Within a learned potential, harmonic, on a structure that the potential relaxed and DFT didn't, BaCdBiH in P3m1 (element: Ba) is found to have a ratio of the lowest phonon gap's upper edge to its lower (1 if there is no gap) by a learned potential of 1.12, a zero-point energy by a learned potential of 49.5 meV per atom, a vibrational entropy at 298 K by a learned potential of 152.8 J/(mol K), a mean frequency of Ba's vibrations by a learned potential of 79 cm⁻¹ and a root-mean-square displacement of Ba along one axis at 298 K by a learned potential of 0.115 Å. In the lab, Mo (Im-3m) shows a linear thermal expansion coefficient of 5 10⁻⁶/K (bcc, 273 to 373 K), a Grüneisen parameter of 1.52, a heat capacity of 24.1 J/(mol K) (bcc, 293 K) and a standard entropy of 28.66 J/(mol K) (298 K). Within PBE, Mo is found to have a mean linear thermal expansion coefficient at 300 K of 5.464 10⁻⁶/K, a mean Grüneisen parameter at 300 K of 1.704, a heat capacity at constant pressure at 300 K of 23.92 J/(mol K) and an entropy at 298.15 K of 29.54 J/(mol K). BaCaBiH in P-6m2 (element: Ba) was studied in a learned potential, harmonic, at constant volume, on a structure that the potential relaxed and DFT didn't, where its harmonic heat capacity at 298 K by a learned potential equals 84.4 J/(mol K). Within PBEsol, CdZnSeTe in P3m1 is found to have a lowest optical phonon at the zone centre (negative if imaginary) of 35.05 cm⁻¹, a mean linear thermal expansion coefficient at 300 K of 6.067 10⁻⁶/K, a thermal expansion coefficient across the c axis at 300 K of 8.318 10⁻⁶/K, a thermal expansion coefficient along the c axis at 300 K of 1.566 10⁻⁶/K, a mean Grüneisen parameter at 300 K of 0.608 and a heat capacity at constant pressure at 300 K of 96.84 J/(mol K). Within harmonic phonons (r²SCAN+U, with PBE+U's Born charges), FeKCs₂F₆ double perovskite (element: K) is found to have a ratio of the lowest phonon gap's upper edge to its lower (1 if there is no gap) by r2SCAN+U of 1.15, a zero-point energy by r2SCAN+U of 37.3 meV per atom, a vibrational entropy at 298 K by r2SCAN+U of 336 J/(mol K), a harmonic heat capacity at 298 K by r2SCAN+U of 225 J/(mol K), a mean frequency of K's vibrations by r2SCAN+U of 158 cm⁻¹ and a mean force constant of K by r2SCAN+U of 62 N/m. Within PBEsol, NiH in Fm-3m is found to have a mean linear thermal expansion coefficient at 300 K of 14.61 10⁻⁶/K, a mean Grüneisen parameter at 300 K of 2.197, a heat capacity at constant pressure at 300 K of 34.16 J/(mol K) and an entropy at 298.15 K of 33.14 J/(mol K). In the lab, TaC (Fm-3m) at ambient pressure shows a linear thermal expansion coefficient of 6.7 10⁻⁶/K (ceramic, mean up to this temperature) and a standard entropy of 10.1 cal/(mol K) (298 K). In the lab, TaC (cubic, Fm-3m) at ambient pressure shows a heat capacity of 36.6 J/(mol K). Within PBEsol, rock salt TaC in No. 225 (P = 8 GPa) is found to have a mean linear thermal expansion coefficient at 300 K of 4.619 10⁻⁶/K, a mean Grüneisen parameter at 300 K of 1.872, a heat capacity at constant pressure at 300 K of 36.56 J/(mol K) and an entropy at 298.15 K of 39.90 J/(mol K). Within a learned potential, quasi-harmonic to first order, at constant pressure, on a structure that the potential relaxed and DFT didn't, Bi₁₂Ru₄La in No. 204 is found to have a heat capacity at constant pressure at 300 K by a learned potential of 420 J/(mol K). Within a learned potential, harmonic, at constant volume, on a structure that the potential relaxed and DFT didn't, YLiCSe in No. 12 is found to have a harmonic heat capacity at 298 K by a learned potential of 82.8 J/(mol K). Al₄Be₄YP₈ in No. 164 was studied in a learned potential, quasi-harmonic to first order, at constant pressure, on a structure that the potential relaxed and DFT didn't, where its heat capacity at constant pressure at 300 K by a learned potential equals 347 J/(mol K). Within PBEsol, tetragonal HfH₂ is found to have a lowest optical phonon at the zone centre (negative if imaginary) of 1087 cm⁻¹, a mean linear thermal expansion coefficient at 300 K of 5.653 10⁻⁶/K, a mean Grüneisen parameter at 300 K of 1.370, a heat capacity at constant pressure at 300 K of 29.556 J/(mol K) and an entropy at 298.15 K of 40.83 J/(mol K). Within PBEsol, NaLi3 in Fm-3m is found to have a mean linear thermal expansion coefficient at 300 K of 44.08 10⁻⁶/K, a mean Grüneisen parameter at 300 K of 0.950, a heat capacity at constant pressure at 300 K of 98.52 J/(mol K) and an entropy at 298.15 K of 133.96 J/(mol K). Measurements on PbSe (Fm-3m) at ambient pressure find a linear thermal expansion coefficient of 19.4 10⁻⁶/K (295 K), a Grüneisen parameter of 2 (powder, 298 K, thermodynamic) and a heat capacity of 12.003 cal/(mol K) (298 K). Measurements on PbSe (clausthalite, Fm-3m) at ambient pressure find a standard entropy of 102.5 J/(mol K) (298.15 K). Within PBE, rock salt PbSe in No. 225 (P = 4 GPa) is found to have a mean linear thermal expansion coefficient at 300 K of 13.42 10⁻⁶/K, a mean Grüneisen parameter at 300 K of 1.763, a heat capacity at constant pressure at 300 K of 50.04 J/(mol K) and an entropy at 298.15 K of 97.24 J/(mol K). Be₂ScGdSi₂ in No. 187 was studied in PBEsol, quasi-harmonic to first order, at constant pressure, where its heat capacity at constant pressure at 300 K by PBEsol equals 125.4 J/(mol K). BaSrZnPb in F-43m (element: Sr) was studied in a learned potential, harmonic, at constant volume, on a structure that the potential relaxed and DFT didn't, where its harmonic heat capacity at 298 K by a learned potential equals 98.4 J/(mol K). Within a learned potential, harmonic, at constant volume, on a structure that the potential relaxed and DFT didn't, InBe₂CuTe₄ in No. 82 is found to have a harmonic heat capacity at 298 K by a learned potential of 179.2 J/(mol K). Experimentally, Ni0.3333TiS2 (alloy) has a Sommerfeld coefficient of 10 mJ/(mol K²). Within PBEsol+DMFT at 600 K with a fixed double counting, Ti₃NiS₆ in No. 148 is found to have a magnetic ions' share of the states at the poorer edge of the gap by DMFT, taken as 0 if there is no gap or a wide band sets it of 0.0 % and an electronic heat capacity coefficient by DMFT of 14 mJ/(mol K²). PbMgDy in No. 139 was studied in PET-OMat, quasi-harmonic to first order, at constant pressure (on a structure that the potential relaxed and DFT didn't), where its heat capacity at constant pressure at 300 K by a learned potential equals 73.8 J/(mol K). TbCd3 in P63/mmc was studied in PBEsol, quasi-harmonic to first order, at constant pressure, with the electrons' part, if any, where its heat capacity at constant pressure at 300 K by PBEsol equals 102.8 J/(mol K). Within PBEsol, antifluorite Rb₂Te in No. 225 is found to have a mean linear thermal expansion coefficient at 300 K of 28.05 10⁻⁶/K, a mean Grüneisen parameter at 300 K of 1.313, a heat capacity at constant pressure at 300 K of 76.65 J/(mol K) and an entropy at 298.15 K of 166.95 J/(mol K). Within PBEsol, harmonic, CdZnTe2 in R3m is found to have a ratio of the lowest phonon gap's upper edge to its lower (1 if there is no gap) by PBEsol of 1, a zero-point energy by PBEsol of 20.8 meV per atom and a vibrational entropy at 298 K by PBEsol of 180.0 J/(mol K). Within PBEsol, L12 Al₃Li is found to have a lowest optical phonon at the zone centre (negative if imaginary) of 214.6 cm⁻¹, a mean linear thermal expansion coefficient at 300 K of 18.15 10⁻⁶/K, a mean Grüneisen parameter at 300 K of 1.576, a heat capacity at constant pressure at 300 K of 91.92 J/(mol K) and an entropy at 298.15 K of 97.68 J/(mol K). Within PET-OMAD-S (machine-learned potential), ordered Ta₀.₂₅Nb₀.₇₅P in No. 5 is found to have a mean linear thermal expansion coefficient at 300 K of 6.609 10⁻⁶/K, a mean Grüneisen parameter at 300 K of 1.552, a heat capacity at constant pressure at 300 K of 43.68 J/(mol K) and an entropy at 298.15 K of 46.82 J/(mol K). B2 WTa was studied in PET-OMAD-S (machine-learned potential), where its mean linear thermal expansion coefficient at 300 K equals 6.790 10⁻⁶/K, its mean Grüneisen parameter at 300 K equals 1.962, its heat capacity at constant pressure at 300 K equals 48.58 J/(mol K) and its entropy at 298.15 K equals 73.46 J/(mol K).